Li₈InO₆ (space group R-3) by r²SCAN -> mean net atomic charge of Li from Bader analysis 0.88 e, mean net atomic charge of In from Bader analysis 1.88 e, mean net atomic charge of O from Bader analysis -1.49 e
Ti₃CoAl₃Si₂ (space group P-62m) by r²SCAN -> PDOS(E_F) of titanium 3d orbitals per eV per atom of Ti 1.10, PDOS(E_F) of cobalt 3d orbitals per eV per atom of Co 0.54, PDOS(E_F) of aluminum 3p orbitals per eV per atom of Al 0.13, PDOS(E_F) of silicon 3p orbitals per eV per atom of Si 0.068
DyScSe₃ (space group Pnma) by r2SCANh (remark: 4f levels left out) -> theoretical minimum direct band gap 2.39 eV, theoretical E_g (with SOC) 2.11 eV
anatase TiO₂, nearest-neighbor Nb_Ti–Al_Ti pair by r²SCAN -> binding energy E_b (positive if bound) for (Al_Ti-Nb_Ti)¹⁺ formed from Al_Ti⁰ + Nb_Ti¹⁺ 0.08 eV, binding energy E_b (positive if bound) for (Al_Ti-Nb_Ti)⁰ formed from Al_Ti¹⁻ + Nb_Ti¹⁺ 0.11 eV
Nb2S (space group C2/m) by r²SCAN -> average atomic basin volume of niobium from Bader analysis 15.9 Å³, average atomic basin volume of sulfur from Bader analysis 21.2 Å³
TlAuPSe₂S (space group C2/m) by r2SCAN+rVV10 -> mean net atomic charge of Tl from Bader analysis 0.65 e, mean net atomic charge of Au from Bader analysis -0.01 e, mean net atomic charge of P from Bader analysis 0.80 e, mean net atomic charge of Se from Bader analysis -0.29 e, mean net atomic charge of S from Bader analysis -0.85 e
Ga₄SnO₇ (space group Pmn2₁), Cl_O center, 4b site (0.14, 0.18, 0.65) by HSE -> (1+/1-) thermodynamic transition level above the valence band edge 3.08 eV, (1+/1-) thermodynamic transition level below the conduction band edge 0.82 eV
Cd₄TeS₃ (space group I-42m) by r²SCAN -> ρ 5.07 g/cm3, formation energy ΔE_cp relative to the most competing phases 24 meV per atom, atomization energy per atom 2.65 eV/atom
Sb₂Te₃(0001) (R-3m) on a WS₂(0001) (P6₃/mmc) substrate by r2SCAN+rVV10 with HSE06 band edges -> barrier height for holes going from the film to the substrate 0.660 eV, barrier height for electrons going from the substrate to the film -0.632 eV
GaSc₂Al₃N₆ (space group P3m1) by LDA -> conduction-band effective mass 0.44 mₑ
Mg₃Se₂S (space group Cc) by r2SCAN+rVV10 -> elastic stiffness C44 15.8 GPa, elastic stiffness C55 15.7 GPa, elastic stiffness C66 21.6 GPa, elastic stiffness C15 8.4 GPa, elastic stiffness C25 -8.2 GPa, elastic stiffness C35 0.0 GPa
melt-quenched amorphous B₄₆C₁₅H₂₉N₁₀ (ρ = 2.484 g/cm³) by r2SCAN+rVV10 (remark: a learned potential made the glass; the glass is under strong stress; this method failed its lab check; its conductivities tend to be low) -> Allen–Feldman κ at 100 K 0.447 W/(m·K), Allen–Feldman κ at 150 K 0.795 W/(m·K), Allen–Feldman κ at 200 K 1.11 W/(m·K), Allen–Feldman κ at 250 K 1.37 W/(m·K), Allen–Feldman κ at 400 K 1.90 W/(m·K), Allen–Feldman κ at 500 K 2.10 W/(m·K)
ilmenite-type LiNbO₃ (space group R-3) by MACE-MPA-0 (machine-learned potential) -> formation enthalpy -2.63 eV/atom [measured: LiNbO3 (rhombohedral, R3c): formation enthalpy = -2.782 eV/atom (powder, 298 K, oxide melt solution calorimetry with thermochemical cycle)]
Hf2SeS (space group P-3m1) by r²SCAN -> average volume per atom 18.0 Å³/atom
Li3NbO4 (space group I4/mmm) by r²SCAN -> average volume per atom 8.9 Å³/atom [measured: Li3NbO4 (C2/m): volume = 9.39 Å³/atom (20 K, diffraction)]
Y₂PtN₂ (space group I4/mmm) by AM05 -> average DOS within approximately ±0.2 eV of the Fermi level 0.142 states/eV per atom
MgCu2TiS4 (space group I-4) by HSE (remark: doubtful) -> conduction-band effective mass 1.16 mₑ
(Al₀.₇₅Y₀.₂₅)₂O₃ (space group R-3c), random-alloy phase by r²SCAN (remark: The cell didn't keep the structure that is given, since its atoms moved up to 1.3 Å from their sites, so its values are those of a distorted form) -> mean bond length d_av(Al–O) 2.00 Å, mean bond length d_av(Y–O) 2.34 Å
SbO₂F (space group Cc) by r²SCAN -> elastic stiffness C46 -43.8 GPa
Y₂BiO₂ (space group I4/mmm), absolute temperature 300 K by r²SCAN (remark: metallic, and in good metals electrons carry most of the heat; the lattice part leaves out scattering by electrons, so may be too high) -> κ_L 4.1 W/(m·K), k_L (no isotope scattering) 4.2 W/(m·K), phonon thermal conductivity for a grain size of 100 nm 3.7 W/(m·K), lattice component of thermal diffusivity 2.4 mm²/s, C_V per unit volume 1.75 MJ/(m³ K), C_v-weighted anharmonic phonon linewidth as % of frequency 2.6
Gd₃BiO₃(20-1) (C2/m) on a CaO(100) (Fm-3m) substrate by r2SCAN+rVV10 with HSE06 band edges (remark: 4f levels left out) -> barrier height for holes going from the film to the substrate 3.25 eV, barrier height for electrons going from the substrate to the film -1.44 eV
BiInO₄ (space group P2/c) by r2SCAN+SOC (remark: The undoped crystal's own electrons and holes change the coefficient by 10 μV/K or more up to 10¹⁹ per cm³ at 300 K, up to 10²⁰ at 600 K and up to 10²¹ at 900 K, and the second set's often at heavier doping and lower temperature too. Those values, of which some even have their sign reversed, hang on the gap, and on giving electrons and holes the same relaxation time. r2SCAN usually makes a gap too narrow. HSE06 gives these bands a gap of 1.16 eV) -> intrinsic Seebeck coefficient at 300 K with DOS scattering -323 μV/K, intrinsic Seebeck coefficient at 600 K with DOS scattering -134 μV/K, intrinsic Seebeck coefficient at 900 K with DOS scattering -90 μV/K
V₃Ni₅Sb₅ (space group C2) by r2SCAN+SOC -> valence-band spin splitting 0.00 meV, valence-band spin-splitting coefficient α 0.10 eV Å, spin splitting of the conduction band 11 meV
Zr₃Cu₄Si₄ (space group Immm) by r²SCAN -> ρ 6.51 g/cm3, formation energy ΔE_cp relative to the most competing phases -7 meV per atom, atomization energy per atom 5.28 eV/atom, electronic density of states at the Fermi level N(E_F) 0.43 per eV per atom